Calculated properties

Formula, Symmetry, Case, Functional, Remark, Result, experiment
RbAg₃HfSe₄, "P-43m, cubic", -, r2SCAN+rVV10, -, E_hull 97 meV per atom; crystal binding energy relative to isolated atoms 3.87 eV atom⁻¹; density 5.44 g/cm3; DFT+SOC formation energy -0.774 eV atom⁻¹, -
Mo₂GaC MAX phase, "P6₃/mmc, hexagonal", -, MACE-MPA-0 (machine-learned potential), -, frequency of the lowest Γ-point optical mode (negative values denote imaginary frequencies) 56.90 cm^-1, -
zinc-blende SiGe, -, "P_Si-P_Si, modeled as an ordered alloy", HSE06, P_Si–P_Si(+2) can rearrange into a lower defect; P_Si–P_Si can rearrange into a lower defect, (2+/+) thermodynamic transition level above the valence band edge 0.92 eV; (2+/+) thermodynamic transition level below the conduction band edge 0.17 eV, -
boron nitride, "Fmm2, orthorhombic", -, r2SCAN+rVV10, -, dNN(B–N) 1.44 Å, -
Ca₃NF₃, "Pm-3m, cubic", -, r²SCAN, -, effective LO phonon energy ħω_LO 64 meV, -
TaPdCu₄, "F-43m, cubic", -, PBEsol, -, bulk modulus B 206 GPa, -
CrMoO₃, "R-3, rhombohedral", -, HSE06, -, high-frequency relative permittivity 6.75; refractive index 2.60; double refraction 0.127; normal-incidence reflectance below the band gap 0.197; electronic part of the polarisability (αel) 8.47 Å³ per formula unit, -
LaRu₂Ga₃, "P6/mmm, hexagonal", "V_La⁰ center, cell size N_atoms = 36", PBEsol, -, average DOS within approximately ±0.4 eV of the Fermi level 0.775 states/eV per atom, -
TiVO4, Imm2, -, PBEsol, -, magnetization M 0.16 μB/atom, -
caesium sulfate, "Pnma, orthorhombic", -, r2SCAN+rVV10, -, lattice parameter a 8.165 Å; length of lattice vector b 6.196 Å; unit-cell parameter c 10.837 Å, "a = 8.218, b = 6.244, c = 10.916 Å (diffraction, on the paper's own axes)"
Ba₂SrMgTa₂O₉, "P3m1, trigonal", -, "a hybrid's calculation of manganese's light (HSE06 ΔSCF on r2SCAN+U's structure, scaled to measurement)", -, Eem(Mn²⁺) 1.65 eV, -
AuAlS₂, "R-3m, rhombohedral", -, r²SCAN, -, dE_g/dP -31.2 meV/GPa; calculated change in band gap per unit volumetric strain 2.44 eV; calculated volume deformation potential of the minimum direct band gap 1.35 eV; B 78.2 GPa, -